DFT results

rhombohedral Bi (R-3m) by r2SCAN+rVV10 -> volume 35.6 A^3/atom; vs lab value: volume = 34.99 Å³/atom (4 K, diffraction)
Ba2PtGa (R3m) by r2SCAN+rVV10 -> shear modulus μ 5.0 GPa, E-modulus 13.7 GPa, Poisson's ratio 0.36, ρ_calc 6.00 g/cm3, bulk modulus under hydrostatic loading 14.0 GPa, universal anisotropy index A^U 7.5
monoclinic copper oxide Cu2O (#11) by DFT-r2SCAN (remark: has imaginary modes; without LO-TO splitting) -> maximum zone-center phonon frequency (no LO-TO splitting) 635 cm⁻¹; vs lab value: Cu2O (Pn-3m): highest zone-centre phonon = 79 meV (Γ4- (Γ15-) mode)
triclinic C30H46 (#2) by r2SCAN+rVV10 -> C 2p electron count per atom (filled states) 3.2, centroid of the occupied C 2p PDOS (E_VBM = 0) -4.80 eV, H 1s electron count per atom (filled states) 0.7, centroid of the occupied H 1s PDOS (E_VBM = 0) -4.82 eV
CrVO4-type VInO4 by DFT-r2SCAN -> maximum polar LO phonon wavenumber 1008 cm⁻¹
Ge4SeS3 (P-1), electrons by HSE06 + spin-orbit coupling -> maximum S²σ/τ at 300 K 27 ×10¹⁰ W/(m K² s), maximum S²σ/τ at 600 K 60 ×10¹⁰ W/(m K² s), maximum S²σ/τ at 900 K 87 ×10¹⁰ W/(m K² s)
SrAu4ZnIn (I-4m2), neutral In vacancy, 28-atom cell, from the pure elements by DFT-r2SCAN -> formation enthalpy 0.93 eV
tetragonal ZrSiPo (#129) by DFT-r2SCAN -> heat of formation -0.71 eV atom⁻¹
Sr2Ag2PAs (P-6m2), at 2 GPa by DFT-HSE06 -> lowest zone-center optical phonon frequency (negative if imaginary) 65.17 cm⁻¹
α-Al2O3 (#167) by DFT-r2SCAN -> a-axis CTE at 300 K 5.3 ppm/°C, b-axis CTE at 300 K 5.3 ppm/°C, αc(300 K) 6.2 ppm/°C; vs lab value: linear thermal expansion coefficient = 7.3 10⁻⁶/K (sapphire, in the basal plane, average over temperature), linear thermal expansion coefficient = 9 10⁻⁶/K (corundum, along c, mean coefficient)
monoclinic RbGaSe2O8 (#12) by DFT-HSE06 -> calculated bandgap 5.06 eV
orthorhombic CuLaCaSe2S (#63) by HSE06 + spin-orbit coupling -> S_undoped(900 K) -480 μV/K
hexagonal Y-Pt-Al compound Y2PtAl3 (#194) by DFT-r2SCAN -> volume-specific absorption cross-section σ_abs/V of a small sphere in H₂O (400–700 nm) 16 μm²/μm³, volume-specific absorption cross-section σ_abs/V of a small sphere in H₂O (700–1350 nm) 7.5 μm²/μm³
tetragonal Ba-Ca-Mg compound BaCa2Mg2 (#127) by DFT-r2SCAN -> minimum Ca–Mg interatomic distance 3.43 Å, NN Ba–Ba separation 3.75 Å
hexagonal Ca-Au-In compound CaAu2In (#194) by DFT-r2SCAN -> ρλ along the worst axis 20.5 ×10⁻¹⁶ Ω m²
tetragonal lanthanum molybdenum oxide La2Mo3O12 (#113) by DFT-r2SCAN -> powder SHG coefficient 1.62 pm/V, max. d_SHG (all polarizations parallel) 2.22 pm/V, Miller's ratio 0.158 pm/V
theta-MnN (#139), ε_biax = +1.6% in the (001) plane by optPBE-vdW -> calculated bandgap 0.00 eV
cubic niobium vanadium oxide NbV2O7 (#205) by DFT-r2SCAN -> volume 16.7 A^3/atom
HfNbO4 (I41md) by PET-OMat-S (machine-learned potential) (remark: without LO-TO splitting) -> maximum zone-center phonon frequency (no LO-TO splitting) 714 cm⁻¹
α-CoV2O6 (C2/m) by r2SCAN+U -> DOS effective mass md* of the conduction band 12 mₑ, effective density of states in the conduction band at 300 K 1.1e+21 cm^-3, energy of the next same-spin conduction band above the lowest conduction band 0.00 eV, mh* 14 mₑ, hole DOS mass mdh 15 mₑ, 300 K effective density of valence-band states NV 1.5e+21 cm^-3
rhombohedral CdMgTeSe (#160), (10-14)-oriented surface, Cd termination above Te, from the bulk band edges by DFT-HSE06 -> CBM depth below vacuum 3.44 eV
RhCuGe (P4/nmm) by DFT-r2SCAN -> intraband plasma frequency 4.08 eV, Fermi-surface rms average of vF 7.97 ×10⁵ m/s, figure of merit ρ0λ 24.8 ×10⁻¹⁶ Ω m², lowest Drude plasma frequency 3.30 eV, largest principal plasma frequency 4.42 eV, ρλ product along the best axis 21.7 ×10⁻¹⁶ Ω m²
rhombohedral nickel gallium telluride Ni3Ga2Te2 (#166) by DFT-r2SCAN -> compression modulus 37 GPa
La2Pd2O5 (P42/m) by HSE06, with r2SCAN's spin-orbit correction -> calculated photodiode band gap 2.87 eV
monoclinic titanium vanadium oxide TiVO4 (#12), (110)-oriented surface, O termination above O and V, from the bulk band edges by r2SCAN+U -> valence band maximum below the vacuum level 5.94 eV
orthorhombic GdFe(CN)6·4H2O (#63) by r2SCAN+rVV10 -> hole effective mass along [010] 3.6 mₑ, hole effective mass along [100] 7.2 mₑ, c-axis hole mass mh,c 11 mₑ
tetragonal magnesium zinc manganese oxide Mg14ZnMnO16 (#123) by r2SCAN+U -> calculated bandgap 3.06 eV
orthorhombic Fe-Pd-Cu compound FePd5Cu6 (#71) by DFT-r2SCAN -> minimum Pd–Cu interatomic distance 2.56 Å, minimum Fe–Cu interatomic distance 2.62 Å
hexagonal Ga2AsTe (#194) by DFT-PBEsol -> C44 11.45 GPa, VRH Poisson's ratio 0.387, polycrystalline longitudinal sound velocity 3.709 km/s, S-wave velocity of the polycrystalline material 1.591 km/s, Debye temperature from elastic wave velocities 193.0 K
cubic titanium platinum silicide TiPtSi (#216), ε_biax = +1% in the (001) plane by PET-MAD-S 1.6 (machine-learned potential) -> strain energy 2.251 meV per atom, mean in-plane stress (negative in compression) 2.215 GPa
CaHoCuSe3 (Cmcm) by DFT-r2SCAN -> Ho 5d electron count per atom (filled states) 2.0, Cu 3d electron count per atom (filled states) 9.8, centroid of the occupied Cu 3d PDOS (E_VBM = 0) -2.04 eV, Se 4p electron count per atom (filled states) 4.9, centroid of the occupied Se 4p PDOS (E_VBM = 0) -2.93 eV
monoclinic La-Ni compound La2Ni (#12) by DFT-r2SCAN -> bulk modulus under hydrostatic loading 31.5 GPa